DFT-r2SCAN gives RaCeN2 (space group P63/mmc) a calculated minimum direct band gap of 1.11 eV and a bandgap calculated with spin–orbit coupling (SOC) of 1.02 eV.

r2SCAN+U predicts that triclinic CrVP2O8F2 (space group P-1, No. 2) has a calculated minimum direct band gap of 0.65 eV.

Experiment gives TaSbO4 (Pna21) a band gap of 3.7 eV (powder, diffuse reflectance). DFT-HSE06 predicts that TaSbO4 (space group Cmc21) has a calculated minimum direct band gap of 4.18 eV, a bandgap calculated with spin–orbit coupling (SOC) of 3.87 eV and a calculated lowest direct bandgap including spin-orbit interaction of 4.15 eV.

r2SCAN+rVV10 gives Cs2HgZn2Se4 (space group C2/m) a calculated minimum direct band gap of 1.30 eV and a bandgap calculated with spin–orbit coupling (SOC) of 1.27 eV.

DFT-HSE06 gives chalcopyrite ZnSiN2 a calculated minimum direct band gap of 4.76 eV.

DFT-HSE06 gives orthorhombic GaSiAs (space group Imm2, No. 44) a calculated minimum direct band gap of 1.90 eV.

r2SCAN+rVV10 predicts that triclinic C16H12F2N2O (space group P-1, No. 2) has a calculated minimum direct band gap of 2.15 eV.

DFT-HSE06 gives C8H8Br2F2 (space group P21/c) a calculated minimum direct band gap of 6.15 eV and a bandgap calculated with spin–orbit coupling (SOC) of 6.13 eV.

DFT-HSE06 predicts that Cs2Zn3Se4 (space group Ibam) has a calculated minimum direct band gap of 3.21 eV, a D_calc of 4.87 g cm⁻³ and a ΔE vs. competing phases of -30 meV atom⁻¹.

DFT-HSE06 predicts that Ba4GaIr2O10 (space group Cmc21) has a calculated minimum direct band gap of 1.26 eV.

DFT-HSE06 predicts that Th2O(PO4)2 (space group Cmce) has a calculated minimum direct band gap of 6.95 eV, a bandgap calculated with spin–orbit coupling (SOC) of 6.83 eV and a calculated lowest direct bandgap including spin-orbit interaction of 6.83 eV.

DFT-HSE06 gives rhombohedral Ca3SiO5 (space group R3m) a calculated minimum direct band gap of 4.82 eV.

G₀W₀@PBE gives Ruddlesden-Popper ZrBa2S4 (after r2SCAN+rVV10 structural relaxation) a calculated minimum direct band gap of 1.86 eV.

DFT-HSE06 gives ZrSbH (space group P-6m2) a calculated minimum direct band gap of 0.06 eV and a bandgap calculated with spin–orbit coupling (SOC) of 0.00 eV.

DFT-HSE06 predicts that double perovskite OsLa2NaO6 has a calculated minimum direct band gap of 2.58 eV.

DFT-HSE06 predicts that monoclinic PuRb2Br4Cl2 (space group C2/m, No. 12) has a calculated minimum direct band gap of 2.35 eV.

DFT-HSE06 predicts that monoclinic thallium samarium scandium telluride (Tl3SmSc2Te6) (space group C2/m, No. 12) (remark: 4f levels left out) has a calculated minimum direct band gap of 1.24 eV.

DFT-HSE06 predicts that NaCaCl3 (space group R-3) has a calculated minimum direct band gap of 6.98 eV and a bandgap calculated with spin–orbit coupling (SOC) of 6.96 eV.

DFT-HSE06 gives monoclinic Na3SiO3(OH)·H2O (space group P21/c, No. 14) a calculated minimum direct band gap of 5.78 eV and a bandgap calculated with spin–orbit coupling (SOC) of 5.76 eV.

DFT-HSE06 gives triclinic C14H6Ag2N2NiO10 (space group P-1, No. 2) a calculated minimum direct band gap of 3.49 eV.

Experiment gives CuI (F-43m) a band gap of 3.1 eV (approximate value). DFT-HSE06 gives monoclinic copper iodide (CuI) (space group C2/m, No. 12) a calculated minimum direct band gap of 1.08 eV.

DFT-HSE06 gives orthorhombic rubidium cerium iron sulfide (RbCeFeS3) (space group Cmcm, No. 63) a calculated minimum direct band gap of 1.17 eV.

r2SCAN+U gives tetragonal CrGeSbO6 (space group P42nm, No. 102) a calculated minimum direct band gap of 2.62 eV and a bandgap calculated with spin–orbit coupling (SOC) of 2.46 eV.

GW (G₀W₀@r2SCAN) gives tetragonal barium titanium oxide (Ba3TiO5) (space group I4/mcm, No. 140) a calculated minimum direct band gap of 4.79 eV, a quasiparticle weight at the valence band maximum of 0.75, a CBM quasiparticle weight Z of 0.83, a bandgap calculated with spin–orbit coupling (SOC) of 4.76 eV and a calculated lowest direct bandgap including spin-orbit interaction of 4.77 eV.

DFT-HSE06 predicts that orthorhombic Al2CuMgGeAs3S2 (space group C222, No. 21) has a calculated minimum direct band gap of 1.37 eV.

DFT-HSE06 predicts that triclinic C5H8NO8PSr2 (space group P-1, No. 2) has a calculated minimum direct band gap of 5.89 eV and a bandgap calculated with spin–orbit coupling (SOC) of 5.86 eV.

DFT-HSE06 gives apatite-type Ba5P3O12Br a calculated minimum direct band gap of 6.77 eV and a bandgap calculated with spin–orbit coupling (SOC) of 6.71 eV.

r2SCAN+U gives MgMnF4 (space group Cm) a calculated minimum direct band gap of 4.81 eV.

DFT-HSE06 predicts that monoclinic rubidium sodium thallium iodide (RbNaTl2I4) (space group P2/m, No. 10) has a calculated minimum direct band gap of 3.45 eV, a bandgap calculated with spin–orbit coupling (SOC) of 3.10 eV and a calculated lowest direct bandgap including spin-orbit interaction of 3.10 eV.

r2SCAN+rVV10 gives orthorhombic rubidium magnesium cadmium antimonide (RbMg2Cd2Sb3) (space group Pmmm, No. 47) a calculated minimum direct band gap of 0.60 eV and a bandgap calculated with spin–orbit coupling (SOC) of 0.45 eV.

DFT-HSE06 gives Na2SrCoV2O8 (space group P21/c) a calculated minimum direct band gap of 3.83 eV.

r2SCAN+U gives rhombohedral zinc cobalt fluoride (ZnCoF6) (space group R-3, No. 148) a calculated minimum direct band gap of 2.09 eV.